AgI4Ir in C2/m was studied in r2SCAN + spin-orbit coupling, where its VB spin splitting equals 0.00 meV, its valence-band linear Rashba/Dresselhaus spin-splitting coefficient equals 0.00 eV Å, its spin splitting of the conduction band equals 0.00 meV and its conduction-band spin-splitting coefficient α equals 0.00 eV Å. Nb2O6Sn in C2/c was studied in r²SCAN, where its ε_inf equals 6.22, its phonon contribution to the static permittivity equals 99.8, its index of refraction (n) equals 2.49, its optical birefringence equals 0.290, its reflectivity below the band gap equals 0.183 and its high-frequency polarizability α_∞ equals 17.8 Å³ per formula unit. Within r²SCAN, Au5Cu5La2 in Pmmm is found to have a plasma frequency ω_p of 4.89 eV, a root-mean-square Fermi velocity of 5.88 ×10⁵ m/s, a figure of merit ρ_0λ of 13.2 ×10⁻¹⁶ Ω m², a ħω_p,min of 3.81 eV, a maximum plasma frequency of 6.27 eV and a resistivity × MFP along the best axis of 9.18 ×10⁻¹⁶ Ω m². Within r²SCAN, Sr2GaCmO5 in Fmmm is found to have a net magnetisation of 0.00 μB per formula unit. Within r2SCAN+rVV10, YPdSi2 in Cmcm is found to have a Drude plasma frequency for E ∥ a of 3.86 eV, an ω_p,b of 4.28 eV, a plasma frequency for light polarized along c of 4.12 eV and a largest principal value of the plasma frequency tensor of 4.28 eV. Mg2N4TaZr in P2/m was studied in r²SCAN (remark: metallic, and in good metals electrons carry most of the heat), where its B/G equals 1.41, its longitudinal sound velocity v_L equals 7.56 km/s, its transverse elastic wave velocity v_t equals 4.57 km/s, its v_m equals 5.05 km/s, its Debye temperature θ_D equals 679 K and its minimal lattice thermal conductivity (k_min) equals 1.9 W/mK. Within r²SCAN, LaAlO3 in P21/c is found to have a calculated energy gap of 4.8 eV. Measurements on LaAlO3 (R-3c) find a band gap of 5.6 eV (single crystal, optical measurement). Within HSE06 + spin-orbit coupling, holes in the valence band of laitakarite (Bi4Se3) in R-3m is found to have a maximum PF/τ at 600 K of 8.0 ×10¹⁰ W/(m K² s) and a maximum PF/τ at 900 K of 7.3 ×10¹⁰ W/(m K² s). Within r²SCAN, Nb2Si3Zr3 in P6_3/mcm is found to have an E_form of -0.9 eV/atom. Within r²SCAN, the (110) surface of Sc4TiIr5 in P4/mmm (8.7 Å film) is found to have a vacuum work function of 4.2 eV. Within r²SCAN, Ba6Y2PtRu3O18 in P3m1 is found to have an E_hull of 3 meV per atom, a crystal binding energy relative to isolated atoms of 5.67 eV/atom, a mass density of 6.74 g/cm^3 and a ΔH_f (incl. SOC) of -2.467 eV/atom. The (11-20) surface of NaCrSe2 in R3m (9.3 Å film) was studied in PBEsol, where its highest spin magnetic moment among all atomic sites equals 2.979 μ_B.